{"compound": "GeAs2", "space_group": "Pbam", "method": "r2SCAN+rVV10", "formation energy from the elements [eV/atom]": -0.1}
{"compound": "YAg2", "space_group": "I4/mmm", "method": "GGA-PBEsol", "formation energy from the elements [eV/atom]": -0.3, "experiment": "formation enthalpy = -79.8 kJ/mol, or -0.2757 eV/atom (high-temperature direct synthesis calorimetry)"}
{"compound": "Ag2CdSiS2Se2", "space_group": "Fmm2", "method": "SCAN", "remark": "doubtful: it includes the strain energy of another functional's geometry", "formation energy from the elements [eV/atom]": -0.5}
{"compound": "Cr2VO6", "space_group": "Pbcn", "method": "r2SCAN+U", "formation energy from the elements [eV/atom]": -2.2}
{"compound": "Ta3O7Br", "space_group": "Cmcm", "method": "r²SCAN", "formation energy from the elements [eV/atom]": -2.9}
{"compound": "PbHg3Te4", "space_group": "Amm2", "method": "MS1", "formation energy from the elements [eV/atom]": -0.2}
{"compound": "La6Ti3O2", "space_group": "I4/mmm", "method": "r2SCAN+rVV10", "formation energy from the elements [eV/atom]": -0.7}
{"compound": "MgPd3Al3", "space_group": "R-3m", "method": "r²SCAN", "formation energy from the elements [eV/atom]": -0.7}
{"compound": "TaZn2Si", "space_group": "P4/mmm", "method": "AM05", "formation energy from the elements [eV/atom]": -0.1}
{"compound": "ScTaN2O", "space_group": "Pmc21", "method": "r2SCAN+D3(BJ)-ATM", "remark": "doubtful: it includes the strain energy of another functional's geometry", "formation energy from the elements [eV/atom]": -2.1}
{"compound": "Na4Ag3Al10Si4", "space_group": "I4/mmm", "method": "r²SCAN", "formation energy from the elements [eV/atom]": -0.1}
{"compound": "CsTa6S8", "space_group": "P-6", "method": "GGA-PBEsol", "formation energy from the elements [eV/atom]": -1.1}
{"compound": "Mn2TiSe4", "space_group": "Cm", "method": "r²SCAN", "formation energy from the elements [eV/atom]": -1.0}
{"compound": "Ga2AlPSe3", "space_group": "Cm", "method": "r²SCAN", "formation energy from the elements [eV/atom]": -0.7}
{"compound": "Dy6C3S2", "space_group": "C2/m", "method": "r²SCAN", "formation energy from the elements [eV/atom]": -1.3}
{"compound": "Pt6InSb", "space_group": "P4/mmm", "method": "r²SCAN", "formation energy from the elements [eV/atom]": -0.3}
{"compound": "ScTiCu2Si2", "space_group": "P21/m", "method": "r²SCAN", "formation energy from the elements [eV/atom]": -0.6}
{"compound": "InAu3Sn", "space_group": "Pmmn", "method": "PET-OMat-S (machine-learned potential)", "formation energy from the elements [eV/atom]": -0.2}
{"compound": "La2MgAu4Sn", "space_group": "P-3m1", "method": "r²SCAN", "formation energy from the elements [eV/atom]": -0.8}
{"compound": "Pd2AuSn2", "space_group": "P3m1", "method": "r²SCAN", "formation energy from the elements [eV/atom]": -0.4}
{"compound": "LiPtSn", "space_group": "F-43m", "method": "GGA-PBEsol", "formation energy from the elements [eV/atom]": -0.5}
{"compound": "SrPdTe", "space_group": "I41md", "method": "AM05", "remark": "doubtful: it includes the strain energy of another functional's geometry", "formation energy from the elements [eV/atom]": -1.1}
{"compound": "PdPt3Sn4", "space_group": "Pm", "method": "GGA-PBEsol", "formation energy from the elements [eV/atom]": -0.6}
{"compound": "SrCu", "space_group": "R-3m", "method": "PET-MAD-S 1.6 (machine-learned potential)", "formation energy from the elements [eV/atom]": -0.1}